First-principles data

| crystal | symmetry | case | measured | theory | remark | result |
|---|---|---|---|---|---|---|
| cadmium lead sulfide CdPb3S4 | R3m | under 0.5 GPa | - | r2SCAN meta-GGA | - | volume 31.6 Å³ per atom |
| titanium selenide Ti3Se2 | I4/mmm | - | - | r2SCAN meta-GGA | - | resistivity at 300 K 36.0 μΩ cm |
| Zn2MoO7Te | P21 | p-type conduction | - | r2SCAN + spin-orbit coupling | The holes are so heavy that they may hop rather than move in bands, which the calculation assumes | highest power factor over relaxation time (300 K) 9.2 ×10¹⁰ W/(m K² s) |
| Al2Ga2PAs3 | Amm2 | neutral arsenic vacancy (V_As) (site 1 of 2), relative to the pure elements, supercell of 32 atoms | - | DFT-LDA | doubtful: it includes the strain energy of another functional's geometry | formation energy 3.50 eV |
| lanthanum aluminum vanadium sulfide La3AlVS7 | P63 | - | - | r2SCAN + spin-orbit coupling | - | magnetic anisotropy constant -0.033 MJ/m³; magnetic anisotropy energy -0.056 meV per magnetic atom |
| Pnma SrTa2O6(100) on Fm-3m CaF2(110) | - | - | - | r2SCAN+rVV10 with HSE06 band edges | - | valence offset (film less substrate) 1.20 eV; conduction offset (film less substrate) -3.49 eV |
| rock-salt EuS | - | (100)-oriented surface, top layer EuS, then EuS | - | r2SCAN+rVV10 | - | moment within spheres of topmost atoms (Eu) 6.79 μB |
| CdBa2B6O12 | R-3 | - | - | r2SCAN meta-GGA | - | electrons per atom (filled shells, O 2p) 5.0; band centre from the valence band top (filled shells, O 2p) -2.96 eV |
| rubidium dysprosium sulfide RbDyS2 | R-3m | rubidium antisite on the dysprosium site (Rb_Dy) | - | r2SCAN+rVV10 with HSE06 band edges | further charges may be stable | zero phonon line (electron capture at charge -1) 2.17 eV; relaxation energy (electron capture at charge -1) 0.53 eV; mean phonon energy (electron capture at charge -1) 21 meV; lower bound on the Huang Rhys factor (electron capture at charge -1) 24.9; classical barrier to nonradiative capture (electron capture at charge -1) 1.25 eV; emission peak if radiative (electron capture at charge -1) 1.64 eV |
| C7H19IN2 | P21 | - | - | r2SCAN + spin-orbit coupling | - | valence spin splitting 32 meV; valence spin splitting coefficient α 0.19 eV Å; conduction spin splitting 0.00 meV |
| zircon-type HfSiO4 | - | phosphorus-phosphorus pair (P_Si–P_Si) | - | HSE06 hybrid DFT | - | metastable transition level above valence band (+2/+1) 6.41 eV; metastable transition level below conduction band (+2/+1) 0.83 eV; metastable transition level above valence band (+1/0) 4.51 eV; metastable transition level below conduction band (+1/0) 2.73 eV; metastable transition level above valence band (0/-1) 6.48 eV; metastable transition level below conduction band (0/-1) 0.76 eV |
| Mg3CdTe4 | P-4m2 | - | Mg3CdTe4 (alloy, F-43m): band gap = 2.8 eV (film) | DD-r2SCANH with spin-orbit coupling | - | calculated band gap 3.14 eV |
| cobalt sulfide Co3S4 | C2/m | - | Co3S4 (linnaeite, Fd-3m): density = 4.85 g/cm³ (calculated from X-ray cell) | r2SCAN meta-GGA | - | energy above hull 65 meV/atom; cohesive energy 4.19 eV/atom; density 4.97 g/cm³ |
| monoclinic Ga2O3 | - | gallium vacancy (V_Ga) | - | HSE06 hybrid DFT | v_Ga can rearrange into a lower defect | metastable transition level above valence band (0/-1) 1.39 eV; metastable transition level below conduction band (0/-1) 2.80 eV |
| strontium rhodium germanide Sr2Rh3Ge2 | Pmma | - | - | r2SCAN meta-GGA | - | states at the Fermi level 0.50 per eV per atom |
| strontium aluminum arsenide Sr3Al2As4 | C2/c | - | - | r2SCAN+rVV10 | - | rms displacement at 298 K (Sr, a) 0.101 Å; rms displacement at 298 K (Sr, b) 0.096 Å; rms displacement at 298 K (Sr, c) 0.123 Å; rms displacement at 298 K (Al, a) 0.092 Å; rms displacement at 298 K (Al, b) 0.087 Å; rms displacement at 298 K (Al, c) 0.094 Å |
| Tb6OsI10 | P-1 | - | - | HSE06 hybrid DFT | 4f moments left out | sizes of the largest moments within atomic spheres (Os) 0.11 μB |
| Co3As | Cmcm | - | - | HSE06 hybrid DFT | - | calculated band gap 0.00 eV |
| interfacial Sb_Si in the graded model of SiO2 on Si(111) | - | impurity sheet density 1.95×10¹⁴ cm⁻² | - | r2SCAN meta-GGA | a nearly equal site gives another shift; includes band bending; an idealized interface; this method failed its lab check | potential step from the dopant (rise of SiO2's bands against Si's) -0.75 eV |
| Tl3ZrF7 | R3m | - | - | HSE06 hybrid DFT | - | calculated least direct gap 4.57 eV; calculated band gap with spin-orbit coupling 4.19 eV; calculated least direct gap with spin-orbit coupling 4.44 eV |
| intermetallic CaYRh2In4 | Amm2 | - | - | r2SCAN meta-GGA | - | unscreened plasma energy of free electrons 4.27 eV; least unscreened plasma energy over polarisations 3.82 eV; lowest plasmon 12.29 eV; plasmonic quality −ε1/ε2 at 633 nm 0.09; sunlight absorbed by an opaque piece 41 %; daylight through a 10 nm film 31 % |
| intermetallic TaNiRhZn | F-43m | - | - | r2SCAN meta-GGA | - | states at the Fermi level per eV per atom of its element (Ta 5d) 0.21; states at the Fermi level per eV per atom of its element (Ni 3d) 0.21; states at the Fermi level per eV per atom of its element (Rh 4d) 0.25; states at the Fermi level per eV per atom of its element (Zn 3d) 0.004 |
| sodium copper selenide NaCuSe | P63/mmc | - | NaCuSe (P4/nmm): volume = 19.11 Å³/atom (diffraction) | DFT (PBEsol) | - | volume 19.8 Å³ per atom |
| silver beryllium tin selenide Ag2BeSnSe4 | I-42m | - | - | r2SCAN+rVV10 | - | mean Bader basin volume (Ag) 22.9 Å³; mean Bader basin volume (Be) 2.5 Å³; mean Bader basin volume (Sn) 21.3 Å³; mean Bader basin volume (Se) 30.8 Å³ |
| intermetallic Cu2IrGa | F-43m | - | - | r2SCAN meta-GGA | - | unscreened plasma energy of free electrons 6.82 eV; lowest plasmon 15.19 eV; plasmonic quality −ε1/ε2 at 633 nm 0.41; sunlight absorbed by an opaque piece 33 %; daylight through a 10 nm film 30 %; mean interband ε2 from 800 to 2500 nm 23 |
| Al6PAs5 | R3 | - | - | PET-OMAD-S+D3(BJ) (machine-learned potential) | - | volume 21.8 Å³ per atom |
| WAl | P4/nmm | (001) surface | - | DFT (PBEsol) | - | work function 3.70 eV |
| titanium selenide Ti2Se3 | R-3c | - | - | r2SCAN meta-GGA | - | volume 20.7 Å³ per atom |
| intermetallic Ta4MoCr | P4/mmm | - | - | r2SCAN meta-GGA | - | field gradient Vzz (Mo) 1.50 ×10²¹ V/m²; field gradient's asymmetry (Mo) 0.00; quadrupole coupling size (Mo) 0.799 MHz; highest NQR line (Mo) 0.240 MHz; field gradient Vzz (Cr) 0.21 ×10²¹ V/m²; field gradient's asymmetry (Cr) 0.00 |
| neptunium gold silicide NpAu2Si2 | I4/mmm | (001)-oriented surface, top layer a half-occupied layer of Au, then Si | - | r2SCAN meta-GGA | - | outer atoms move out from slab middle (Au) -0.45 Å |
| sodium yttrium molybdenum oxide Na3Y2MoO6 | C2/m | - | - | r2SCAN+U shifted to the HSE06 gap | - | refractive index at long wavelengths 1.94; electronic permittivity 3.78; refractive index at 589 nm 1.99; birefringence at long wavelengths 0.115; birefringence at 589 nm 0.129; Abbe number 26 |
| intermetallic MgTiRhAl | F-43m | calculated at 600 K | - | r2SCAN meta-GGA | - | cubic forces at classical thermal displacements percent of harmonic 17; four phonon percent of heat carrying phonons scattering 7; tunnelling percent of conductivity 5 |